compound & symmetry & system & experiment & method & remark & calculated smallest direct gap [eV] \\
\hline
3R beta-CuCNS & R3m & +1% uniaxial strain along [11-20] & CuCNS (rhombohedral beta-CuCNS, R3m): smallest direct gap 3.84 eV (film, UV-vis absorption) & PBEsol+D3(BJ) & - & 2.374 \\
potassium lutetium sulfide & R-3m, rhombohedral & at the lattice parameters of KInS$_{2}$ & - & HSE & - & 4.131 \\
gallium sesquioxide(100) slab & Pbcn, orthorhombic & d$_{slab}$ = 14.7 Å & bulk Ga2O3 (β, C2/m): smallest direct gap 4.9 eV (ARPES) & r²SCAN & - & 3.041 \\
Al2GaAs3 & R3 & - & - & DD-RSH-CAM & - & 1.991 \\
Zr3S2Se4 & R3 & at 0.5 GPa & - & vdW-DF3-opt1 & - & 0.989 \\
FrK$_{4}$Br$_{5}$ & Immm, orthorhombic & uniaxially strained by +1.2% along [010] & - & r²SCAN & - & 4.740 \\
Nb$_{2}$MoO$_{8}$ & Cmm2, orthorhombic & under 7.5 GPa & - & DD-RSH-CAM & - & 3.623 \\
MgSnCl$_{6}$ & R-3, rhombohedral & - & - & PBEsol+U & - & 2.285 \\
BaAu$_{2}$SiTe$_{4}$ & I222, orthorhombic & - & - & LC-ωPBE & - & 5.243 \\
SnPtS$_{2}$Se$_{2}$ & Pm, monoclinic & at the lattice parameters of TiPtS$_{2}$Se$_{2}$ & - & GW (G0W0@r²SCAN) & - & 1.416 \\
C$_{6}$H$_{6}$N$_{2}$O$_{2}$ & Pna2$_{1}$, orthorhombic & under 4 GPa & - & PBEsol+D3(BJ) & - & 2.614 \\
gallium(II) oxide & P4$_{1}$2$_{1}$2, tetragonal & - & - & HSE & - & 4.930 \\
SrGeF & - & (11-20) surface slab, roughly 8 angstroms thick, using the ordered phase's crystallographic axes, outermost germanium atoms replaced by silicon & - & HSEsol & - & 0.765 \\
C5H3I2N & Fmm2 & +0.75% uniaxial strain along [100] & - & rVV10 & - & 3.106 \\
CaSe$_{3}$ & Pc, monoclinic & at the lattice parameters of BaSe$_{3}$ & - & GGA-PBEsol & - & 0.589 \\
NaLiTe & P42/mmc & - & - & GGA-PBEsol & - & 2.410 \\
Ga$_{5}$N$_{2}$P$_{2}$As & Imm2, orthorhombic & uniaxially strained by +2% along [010] & - & evGW@r²SCAN & - & 1.584 \\
PbSn$_{2}$S$_{3}$ & P-3m1, trigonal & at the lattice parameters of PbSn$_{2}$Se$_{3}$ & - & evGW@r²SCAN & - & 0.360 \\
Pb3SrNb2O9 & P-3m1 & on the lattice of Ba3SrNb2O9 & - & GGA-PBEsol & - & 2.503 \\
TiSn$_{2}$Se$_{6}$ & C2/m, monoclinic & at the lattice parameters of HfSn$_{2}$Se$_{6}$ & - & HSE06+D3(BJ) & - & 0.836 \\
Ca$_{3}$Hf$_{2}$O$_{7}$ & I4/mmm, tetragonal & - & - & GGA-PBEsol & - & 3.686 \\
Ga$_{2}$AlP$_{3}$ & I-4m2, tetragonal & +2% equibiaxial strain in (001) & - & rSCAN & - & 1.786 \\
Al$_{2}$PSb & P3m1, trigonal & at the lattice parameters of Ga$_{2}$PSb & - & r²SCAN & - & 0.704 \\
CsNaZnS$_{2}$(001) slab & C2/c, monoclinic & d$_{slab}$ = 8.2 Å & - & mTASK & doubtful & 4.261 \\
AgCdPO$_{4}$ & I-4, tetragonal & - & - & evGW0@r²SCAN & - & 4.696 \\
r-boron nitride & R3m, rhombohedral & [11-20] axis strained by +2%, remaining dimensions unchanged & BN (hexagonal (layered), P63/mmc): smallest direct gap 6.42 eV (film, 300 K, photocurrent excitation spectroscopy) & OFR2 & - & 4.735 \\
InGa2Al3Sb6 & P3m1 & -1% biaxial strain in the (11-20) plane & - & r²SCAN50 & - & 2.811 \\
ScAlB$_{2}$N$_{4}$ & Pm, monoclinic & - & - & r²SCAN & - & 2.610 \\
Sr2AgSb & R-3m & - & - & TPSSh & doubtful: the step to a band edge, which was taken from another method's bands, may not hold here & 0.450 \\
tetragonal lead(II) titanate & - & - & - & HSE & - & 4.008 \\
RbNaMg$_{2}$P$_{2}$ & P4mm, tetragonal & - & - & B1WC & - & 2.095 \\
W$_{2}$S$_{3}$Te & Pm, monoclinic & - & - & HISS+SOC & - & 1.647 \\